Calculated properties

trigonal Ta$_{2}$NbSiC$_{4}$ (P3m1, No. 156) / DFT (LDA) (remark: doubtful: it includes the strain energy of another functional's geometry) / heat of formation: 0.08 eV per atom
triclinic La$_{2}$CuCrO$_{6}$ (P-1, No. 2) / r2SCAN+U / heat of formation: -2.73 eV per atom
C15 ZrCo$_{2}$ / PET-OMat (a learned potential that was trained on PBE), at its own relaxed structure and not DFT's / heat of formation: -0.33 eV per atom [expt.: formation enthalpy -107 kJ/mol (298 K, direct synthesis calorimetry)]
Hf3ZrSe8 (P-3m1) / DFT (r2SCAN) (remark: doubtful: it includes the strain energy of another functional's geometry) / heat of formation: -1.55 eV per atom
BaCu2S2 (Pnma) / DFT (r2SCAN) / heat of formation: -1.12 eV per atom
rhombohedral Zr$_{2}$ZnN (R-3m, No. 166) / optB88-vdW / heat of formation: -1.10 eV per atom
inverse spinel magnesium thioindate (Imma, No. 74) / BLYP / heat of formation: -0.86 eV per atom
hexagonal Y$_{2}$Pt$_{3}$Al (P6$_{3}$/mmc, No. 194) / DFT (r2SCAN) / heat of formation: -1.25 eV per atom
rhombohedral TlMnSe$_{2}$ (R-3m, No. 166) / DFT (r2SCAN) / heat of formation: -0.67 eV per atom
orthorhombic MnP (manganese monophosphide) (Pnma, No. 62) / DFT (PBEsol) / heat of formation: -0.74 eV per atom [expt.: formation enthalpy -113 kJ/mol]
monoclinic HfSnPt$_{2}$S$_{8}$ (P2/m, No. 10) / rev-vdW-DF2 / heat of formation: -0.76 eV per atom
tetragonal Li$_{2}$HgInF$_{8}$ (I-4m2, No. 119) / DFT (r2SCAN) / heat of formation: -2.39 eV per atom